Computed values

Crystal; Space group; Case; Theory; Remark; Result; experiment
C12H30N8O6Pt; P-1; -; r2SCAN+rVV10; -; cohesive energy with SOC 4.32 eV atom⁻¹; -
SrCuF4; I41/a; -; DFT (r2SCAN); -; "energy above hull (E_hull) 74 meV atom⁻¹; E_coh 4.51 eV atom⁻¹; ρ_calc 4.40 g cm⁻³"; -
Ag6CdTe4; I-42m; -; r2SCAN+rVV10; -; "solar-weighted absorptance of an optically thick sample 61 %; VLT (10 nm film) 34 %; spectral width of the hyperbolic regime 0.00 eV; interband ε_2 averaged over 800–2500 nm 3.5"; -
K₂Ge₂SiO₇; P2₁; -; r2SCAN+rVV10; -; bulk elastic modulus 66 GPa; -
HfOsCoGa; F4̄3m; on the lattice of HfFeCoGa; AM05; -; total magnetic moment per atom 0.00 Bohr magnetons per atom; -
m-zirconia; -; Mg_Zr-V_O; hybrid DFT (HSE06); the host may rearrange around Mg_Zr–v_O(+2); "(+2/0) CTL above the VBM 1.06 eV; (+2/0) CTL below the CBM 4.15 eV"; -
amorphous Ga39Sn34Zn27 oxide; -; -; r2SCAN+rVV10; a learned potential made the glass; "clamped-ion relative permittivity 4.07; static dielectric constant (electronic + ionic) 14.1"; -
SbOSe; C2; -; r2SCAN+rVV10 shifted to the HSE06 gap; -; "refractive index at 589 nm in a direction 32° from the a axis 2.97; 589 nm refractive index for polarization 24° off the c-axis 3.40; RI at 589 nm (along b) 3.48"; -
TaS2; Pa-3; -; rVV10; -; mean atomic volume 19.2 Å³ per atom; TaS2 (Fmm2): volume 35.06 Å³/atom (diffraction)
PtCu₃Al₆; P3m1; +1.2% biaxial strain in the (0001) plane; DFT-PBEsol; -; theoretical band gap 0.00 eV; -
LaRh3Pd2; P6/mmm; -; DFT (r2SCAN); -; "R(450 nm) 60 %; R(550 nm) 64 %; R(633 nm) 66 %; R(650 nm) 66 %"; -
Mg3SnBr8; R-3m; -; r2SCAN+rVV10; -; "hole effective mass in the ab plane 0.96 m_0; c-axis hole mass m_h,c 4.5 m_0"; -
Cu₃NiV₄O₁₄; P1; -; AM05; doubtful: it includes the strain energy of another functional's geometry; mixing energy relative to Cu₂V₂O₇ and Ni₂V₂O₇ in the C2/c structure 0.449 meV atom⁻¹; -
AgGa₂Te₃I; Cm; -; r2SCAN+rVV10; -; "barycentre of the filled part of the Te 5s band referenced to the valence band edge E_v -11.44 eV; 5p-projected electron count per Te site in the occupied bands 4.3; barycentre of the filled part of the Te 5p band referenced to the valence band edge E_v -2.89 eV; 5p-projected electron count per I site in the occupied bands 5.2; barycentre of the filled part of the I 5p band referenced to the valence band edge E_v -2.99 eV"; -
BaSb2B2O7; R32; -; DFT (r2SCAN); -; "u_rms of O along c at 298 K 0.109 angstrom; 298 K rms displacement ⟨u_⊥c²⟩^(1/2) of oxygen atoms 0.113 angstrom"; -
rhombohedral GST-427; -; neutral V_Ge defect (site 2 of 2), 52-atom cell; rVV10; -; "theoretical largest eigenvalue gap in the neighborhood of the Fermi level 0.467 eV; theoretical ε(lowest unoccupied) − ε(highest occupied) 0.000 eV"; -